Calculated properties

Task: estimate the DFT-r2SCAN result for Al3 As1 Ga3 P5 in P3m1, trigonal.
Answer: formation energy -0.60 eV per atom

Task: estimate the SevenNet-l3i5 (machine-learned potential) result for LiO in Fm-3m.
Answer: formation energy -1.01 eV per atom
When Li2O2 (P63/mmc) is measured, the formation enthalpy is -634.3 kJ/mol (298.15 K).

Q: What does DFT-r2SCAN give for MgHgAs8 in C2221?
A: The formation energy is -0.11 eV per atom.

Q: What does PET-OMat-S (machine-learned potential) give for Al3 Co1 Ni2 in P4/mmm, tetragonal?
A: The formation energy is -0.63 eV per atom.

Task: estimate the DFT-PBE result for In4Te3 (tetraindium tritelluride) in Pnnm, orthorhombic.
Answer: formation energy -0.28 eV per atom
Experiment gives it a formation enthalpy of -235.5 kJ/mol (powder, 298.15 K, bomb calorimetry of the reaction with Te to InTe).

Task: estimate the BEEF-vdW result for V2Pt3 in I4/mmm.
Answer: formation energy -0.51 eV per atom

Q: What does DFT-r2SCAN give for Al2 Ga1 Hf1 Ti1 W1 in P2/m, monoclinic (2/2 SL)?
A: The formation energy is -0.35 eV per atom.

Q: What does SevenNet-l3i5 (machine-learned potential) give for Cd1 Mg1 O2 Sc4 in R-3m, rhombohedral (2/2 SL) (remark: doubtful: it relaxed to a cell whose proportions differ from the given one's by over 8%)?
A: The formation energy is -1.39 eV per atom.